Computed values

We ran r2SCAN+rVV10 on C12H24N2O6S2V (space group P1) and found that its μ_V is 0.69 Bohr magnetons.
We ran HSE06 hybrid DFT on E-type Gd2Si2O7 (space group Pnma) and found that its calculated energy band gap is 6.9 eV.
We ran r2SCAN meta-GGA on Au (space group Fm-3m) and found that its B0 is 154 GPa. In the lab, it shows a bulk modulus of 165 GPa (typical value).
We ran r2SCAN meta-GGA on Cd3InGa2Sb3S3 (space group Cm) and found that its average nearest-neighbor distance around Ga (CN = 4) is 2.542 angstrom and its average nearest-neighbor distance around In (CN = 4) is 2.712 angstrom.
We ran MACE-MPA-0 (machine-learned potential) on SrCO3 (space group R3m) (uniaxially strained by +1% along [1-100]) and found that its lowest q = 0 optical phonon frequency ν_opt (minus sign if imaginary) is 52.39 1/cm.
We ran PET-MAD-S 1.6 (machine-learned potential) on Ca6Se3O2 (space group C2/m) (+0.5% isotropic strain within the (001) plane) and found that its lowest q = 0 optical phonon frequency ν_opt (minus sign if imaginary) is 56.39 1/cm.
When CdSnSb2 (space group I-42d) (at 300 K) is calculated with r2SCAN+rVV10, the phonon frequency below which 50% of the heat is carried for a grain size of 100 nm is 38 1/cm and the phonon frequency below which 90% of the heat is carried for a grain size of 100 nm is 96 1/cm.
We ran r2SCAN meta-GGA on the Y-Nb-Ir compound Y2NbIr3 (space group P6_3/mmc) and found that its ε′(633 nm) is 4.5 and its ε″(633 nm) is 23.
We ran r2SCAN meta-GGA on CaCuGeO4·H2O (space group P2_1/c) (calculated at 600 K) and found that its κ_lat is 2.7 W m⁻¹ K⁻¹, its lattice thermal conductivity κ_pure of isotopically pure material is 2.7 W m⁻¹ K⁻¹, its polycrystalline lattice thermal conductivity (100 nm grain size) is 2.4 W m⁻¹ K⁻¹, its lattice heat diffusivity is 0.89 mm²/s and its constant-volume heat capacity is 3.08 MJ/(m³ K).
We ran PET-OMAD-S (machine-learned potential) on MnP-type IrSi and found that its average volume per atom is 14 Å³/atom. In the lab, IrSi (Pnma) shows a volume of 13.99 Å³/atom (diffraction).
We ran GW (G0W0 from r2SCAN) on chalcocyanite (CuSO4) and found that its quasi-particle pole strength at the valence band top is 0.67 and its renormalisation factor Z at the conduction-band minimum is 0.64.
When Na2TlInSe4 (space group I-4) is calculated with r2SCAN+rVV10, the ΔE(VB1–VB2) is 0.36 eV.
We ran MACE-MPA-0 (machine-learned potential) on K2TeO4 (space group I4/mmm) and found that its elastic stiffness c44 is 22.80 GPa, its isotropic Poisson ratio (VRH) is 0.183, its speed of sound (longitudinal, polycrystalline) is 4.776 km/s, its polycrystalline transverse sound velocity is 2.976 km/s and its θD from elastic constants is 386.6 K.
We ran r2SCAN+U on lithium manganese chromium oxide (Li2MnCrO4) (space group C2/c) and found that its energy above hull (E_hull) is 18 meV atom⁻¹ and its crystallographic density Dx is 4.29 g/cm³.
We ran r2SCAN+rVV10 on BeKSbSe3 (space group P2_1/m) and found that its electron effective mass me* at 2° to [101] is 0.45 mₑ, its electron effective mass along the b axis is 0.69 mₑ and its me* along [10−1] is 16 mₑ.
We ran WC on the Co-Pt-Al compound Co4PtAl5 (space group P4/mmm) (remark: doubtful: it includes the strain energy of another functional's geometry) and found that its formation enthalpy is -0.7 eV/atom.
When the Ti(Si)–Ge(Si) pair in beta-Si3N4 (space group P6_3/m) is calculated with HSE06 hybrid DFT, the association energy for Fermi energy at the valence band edge (isolated defects minus complex) is -0.02 eV, the association energy for Fermi energy at mid-gap (isolated defects minus complex) is -0.02 eV and the association energy for neutral defects (isolated defects minus complex) is -0.02 eV.
When Va(Bi) in Bi3SbSe6 (space group P2_1/m) (2e (0.42, 0.25, 0.85)) is calculated with r2SCAN+rVV10 with HSE06 band edges, the (3+/1+) thermodynamic transition level above the valence band edge is 0.23 eV, the (3+/1+) thermodynamic transition level below the conduction band edge is 0.92 eV, the (1+/3-) thermodynamic transition level above the valence band edge is 0.54 eV and the (1+/3-) thermodynamic transition level below the conduction band edge is 0.62 eV.
We ran WC on S(N) in titanium iron nitride (Ti3FeN) (space group Cmcm) (1 out of 6) and found that its N(E) within ~0.4 eV of EF is 0.727 states/eV per atom.
We ran r2SCAN meta-GGA on kalsilite (KAlSiO4) (space group P63) and found that its refractive index n⊥ for polarisation normal to c is 1.537 and its refractive index for light polarized along the c axis is 1.533. Experiment gives it a refractive index of 1.539 (kalsilite, at 589 nm, in the basal plane, natural crystal, about 95% K end-member) and a refractive index of 1.537 (kalsilite, at 589 nm, along c, natural mineral, 2.1% Na2O, 1.6% Fe2O3).
We ran r2SCAN meta-GGA on titanium iron germanide (TiFe6Ge6) (space group P6/mmm) and found that its pressure shift rate of the highest-frequency vibrational mode is 5.2 cm-1/GPa, its mode gamma of the highest-energy phonon is 2.18 and its bulk modulus is 141 GPa.
When C2H5N9O (space group P2_1/c) is calculated with r2SCAN+rVV10, the per-atom electron population of the occupied C(2p) states is 1.9, the C 2p-band center vs. VBM (occupied states) is -6.39 eV, the per-atom electron population of the occupied H(1s) states is 0.4, the H 1s-band center vs. VBM (occupied states) is -8.15 eV, the per-atom electron population of the occupied O(2p) states is 5.0 and the O 2p-band center vs. VBM (occupied states) is -3.91 eV.
We ran r2SCAN+rVV10 with HSE06 band edges on H(i) in silver mercury tin selenide (Ag2HgSnSe4) (space group Pmn2_1) (growth conditions giving the lowest defect formation energy) and found that its midgap formation energy is 0.96 eV.
We ran r2SCAN+rVV10 on yttrium tungsten oxide (Y5W2O12) (space group C2/m) and found that its formation enthalpy is -3.4 eV/atom.